Computed values

compound; space group; system; theory; remark; volume [Å³ per atom]; measured
BaCu₂BiSb; #59; -; PBEsol; -; 24; -
AlGa₃Sn₄O₁₄; #1; -; SevenNet-0 (machine-learned potential); -; 14; -
IrCo₂PtSi₄; #47; -; PBEsol; -; 12; -
IrIn2; C2/m; +1.5% biaxial strain in the (001) plane; MACE-MPA-0 (machine-learned potential); -; 21; -
Na₂AgHgCl₅; #36; -; r2SCAN+rVV10; -; 24; -
langasite-type Sr₃Fe₃TaSi₂O₁₄; -; -; r2SCAN+U; -; 13; -
Sb₂AlP₂As; #164; -; optB86b-vdW; -; 21; -
Zr₄BiSbP₂; #187; -; r2SCAN; -; 22; -
Ca5Au4In; P4/mmm; -; r2SCAN; -; 25; -
FeRhAl₂; #123; -; r2SCAN; -; 13; -
Cu2SiO4; I-42d; +1.6% biaxial strain in the (001) plane; PBEsol; doubtful; 11; -
CaMnBr₄; #12; -; r2SCAN+U+rVV10; -; 29; -
Na₂YUTe₄; #10; -; r2SCAN+rVV10; -; 32; -
BF3; P21/c; -; r2SCAN; -; 14; BF3 (P-1): volume = 14.54 Å³/atom (diffraction)
SnTa₂TeO₁₀; #1; -; r2SCAN; -; 12; -
Li₂Pb₃Br₈; #12; -; r2SCAN+rVV10; -; 32; -
Ba2CuZn; R3m; at 1.5 GPa; HSE06; -; 36; -
InSn; #123; -; SCAN; -; 27; -
In3Ga4SbAs6; Cm; -; PET-OMat-S (machine-learned potential); -; 27; -
Zr₂CI₂; #164; -; r2SCAN+rVV10; -; 23; -
C₁₁H₁₄CuN₄O₇; #2; -; r2SCAN+rVV10; -; 9; -
NaMgIn2Cl5; Cmc21; -; r2SCAN+rVV10; -; 26; -
Ti2ZnSi; P4/mmm; -; LDA; -; 14; -
ErIrGa; #62; -; r2SCAN; -; 18; -
Cr(C₃H₆O)₂(SCN)₂; #2; -; r2SCAN+rVV10; -; 11; volume = 11.87 Å³/atom (121 K, diffraction)
BaAgAs; P63/mmc; -; r2SCAN+rVV10; -; 27; volume = 27.32 Å³/atom (diffraction)
AlOCl; Pmmn; -; PBE0; -; 17; volume = 16.71 Å³/atom (diffraction)
cesium tetrachloroplatinate(II); #123; -; r2SCAN+rVV10; -; 36; Cs2PtCl4 (Cmcm): volume = 37.50 Å³/atom (diffraction)
Hg₂CdTeS₂; #36; -; r2SCAN+rVV10; -; 28; -
K₃Zn₃As₂P; #63; -; r2SCAN; -; 25; -
LaFeSi; P4/nmm; -; HSE06; -; 20; -
Rb₂Sn₂O₃; #166; -; r2SCAN; -; 23; volume = 23.07 Å³/atom (diffraction)